PBEsol predicts that W3Mo4 [No. 42] (pressure: 6 GPa) has a density of states within about 0.2 eV of the Fermi level of 0.573 states/eV per atom.

vdW-DF3-opt2 predicts that the (010) surface of V9Cu [Cmmm] (7.9 Å film) has a density of states within about 0.2 eV of the Fermi level of 1.344 states/eV per atom.

HSE06 gives Bi-IV ((010)-plane biaxial strain: -2.25%, cell clamped out of plane) a density of states within about 0.2 eV of the Fermi level of 0.424 states/eV per atom, an energy relative to the unstrained cell of 12.69 meV/atom and a mean in-plane stress, positive in tension of -3.060 GPa.

TASK predicts that ReCl6 [No. 162] (biaxial ε∥ = +2%, (0001) plane) has a density of states within about 0.2 eV of the Fermi level of 0.523 states/eV per atom, a spin polarisation near the Fermi level of 100 % and a largest spin moment on one atom of 1.126 μB.

r2SCAN gives TiCuB [No. 160] a density of states within about 0.2 eV of the Fermi level of 0.501 states/eV per atom and an energy relative to the P-3m1 structure of 6.73 meV/atom.

BLYP gives MoFe2Pt3 [P4/mmm] a density of states within about 0.2 eV of the Fermi level of 0.708 states/eV per atom, a spin polarisation near the Fermi level of -16.57 % and a largest spin moment on one atom of 2.870 μB.

HSE12s gives Heusler VCo2Sn (remark: doubtful: the cell isn't fully relaxed) a density of states within about 0.2 eV of the Fermi level of 0.234 states/eV per atom, a spin polarisation near the Fermi level of -4.11 %, a shear modulus (Hill average) of 66.92 GPa, a Young's modulus (Hill average) of 167.3 GPa, an elastic constant C11 of 221.7 GPa and an elastic constant C12 of 60.87 GPa.

vdW-DF3-opt1 gives Ta2Se [No. 129] a density of states within about 0.2 eV of the Fermi level of 0.646 states/eV per atom.

N12 gives MgPb3SnSe5 [No. 160] (keeping the MgPb3SnS5 lattice) a density of states within about 0.2 eV of the Fermi level of 0.028 states/eV per atom.

HSE06 gives NiCu2 [No. 139] (-0.8% axial strain in the [110] direction) a density of states within about 0.2 eV of the Fermi level of 0.360 states/eV per atom, a mean Fermi velocity of 8.341 10⁵ m/s, an energy relative to the unstrained cell of 0.182 meV/atom and a uniaxial stress, positive in tension of -0.633 GPa.

PBEsol predicts that the Ir6NiGa5 (0 0 1) surface [No. 71] (6.4 Å thick layer) has a density of states within about 0.2 eV of the Fermi level of 0.700 states/eV per atom and a largest spin moment on one atom of 0.000 μB.

r2SCAN gives the Zr5Fe4Rh (1 0 1) surface [No. 123] (6.2 Å thick layer) a density of states within about 0.2 eV of the Fermi level of 0.776 states/eV per atom, a spin polarisation near the Fermi level of -24.69 % and a largest spin moment on one atom of 2.619 μB.

PBEsol predicts that the MnCr2WO8 (0 1 0) surface [No. 65] (9.6 Å thick layer) (remark: not the ground state) has a density of states within about 0.2 eV of the Fermi level of 0.301 states/eV per atom, a spin polarisation near the Fermi level of 72.64 % and a largest spin moment on one atom of 2.843 μB.

PBEsol predicts that Sc4O [No. 221] has a density of states within about 0.2 eV of the Fermi level of 1.624 states/eV per atom.

optB88-vdW predicts that VNi2Al3 [No. 123] has a density of states within about 0.2 eV of the Fermi level of 0.464 states/eV per atom.

MS2 predicts that PtRh5 [No. 189] has a density of states within about 0.2 eV of the Fermi level of 1.809 states/eV per atom.

WC gives L12 Fe3Ge (+1% axial strain in the [001] direction) a density of states within about 0.2 eV of the Fermi level of 0.769 states/eV per atom, a mean Fermi velocity of 2.339 10⁵ m/s, a spin polarisation near the Fermi level of -61.43 % and a largest spin moment on one atom of 2.131 μB. In the lab, unstrained Fe3Ge (Pm-3m) shows an ordered moment of 2.2 μB (for Fe, magnetization and Mossbauer spectroscopy).

PBEsol+SOC predicts that Rh2CoAs [No. 139] has a density of states within about 0.2 eV of the Fermi level of 0.633 states/eV per atom, a largest spin moment on one atom of 1.561 μB and a largest orbital moment on one atom, in size of 0.124 μB.

rSCAN gives MoCuAl2 [No. 123] (biaxial ε∥ = -2.4%, (100) plane) a density of states within about 0.2 eV of the Fermi level of 0.572 states/eV per atom, a mean Fermi velocity of 3.768 10⁵ m/s, an energy relative to the unstrained cell of 11.20 meV/atom and a mean in-plane stress, positive in tension of -5.905 GPa.

LDA predicts that A15 Nb3Si [No. 223] (biaxial ε∥ = -2.4%, (111) plane) has a density of states within about 0.2 eV of the Fermi level of 1.204 states/eV per atom, an energy relative to the unstrained cell of 19.11 meV/atom and a mean in-plane stress, positive in tension of -8.346 GPa.

WC gives SrInN [P4/nmm] a density of states within about 0.2 eV of the Fermi level of 0.173 states/eV per atom.

HSE06 gives rock-salt HfN [No. 225] (+1.2% axial strain in the [111] direction) a density of states within about 0.2 eV of the Fermi level of 0.263 states/eV per atom, a mean Fermi velocity of 12.29 10⁵ m/s, an energy relative to the unstrained cell of 1.287 meV/atom and a uniaxial stress, positive in tension of 3.389 GPa.

PBEsol gives Ba2SrInO [No. 123] a density of states within about 0.2 eV of the Fermi level of 0.708 states/eV per atom, a shear modulus (Hill average) of 22.07 GPa, a Young's modulus (Hill average) of 55.44 GPa, an elastic constant C11 of 62.88 GPa, an elastic constant C12 of 16.00 GPa and an elastic constant C13 of 30.26 GPa.

PBEsol+SOC gives Mo2TiS6 [No. 162] (keeping the Hf2TiS6 lattice) a density of states within about 0.2 eV of the Fermi level of 0.864 states/eV per atom, a largest spin moment on one atom of 0.276 μB and a largest orbital moment on one atom, in size of 0.005 μB.

HSE06 gives Ni3SnN [No. 221] (biaxial ε∥ = -1.5%, (111) plane) a density of states within about 0.2 eV of the Fermi level of 0.316 states/eV per atom.

r2SCAN predicts that Ti6Al2C [No. 189] has a density of states within about 0.2 eV of the Fermi level of 0.584 states/eV per atom.

r²SCAN+rVV10 gives Nb4Mn [No. 87] a density of states within about 0.2 eV of the Fermi level of 0.858 states/eV per atom.

r2SCAN predicts that Ca2FeMoO6 [No. 123] (remark: doubtful) has a density of states within about 0.2 eV of the Fermi level of 0.200 states/eV per atom, a spin polarisation near the Fermi level of -51.04 % and a largest spin moment on one atom of 3.962 μB. Experimentally, Ca2FeMoO6 (P21/c) has an ordered moment of 4 μB (for Fe, neutron diffraction).

WC gives Ni2B [Fm-3m] a density of states within about 0.2 eV of the Fermi level of 0.396 states/eV per atom and a mean Fermi velocity of 5.290 10⁵ m/s.

PBEsol gives CaTaIr2Al [No. 119] (keeping the CaZrIr2Al lattice) a density of states within about 0.2 eV of the Fermi level of 0.648 states/eV per atom, a Drude plasma energy (mean over directions) of 3.470 eV, a Drude plasma energy (in the basal plane) of 3.385 eV, a Drude plasma energy (along c) of 3.633 eV, a resistivity times mean free path, ρλ (mean over directions) of 14.96 10⁻¹⁶ Ω m² and a resistivity times mean free path, ρλ (in the basal plane) of 15.88 10⁻¹⁶ Ω m².

r²SCAN+SOC predicts that PdGa2 [I4/mcm] has a density of states within about 0.2 eV of the Fermi level of 0.353 states/eV per atom.

AM05 gives Zr3In [P63/mmc] a density of states within about 0.2 eV of the Fermi level of 0.958 states/eV per atom.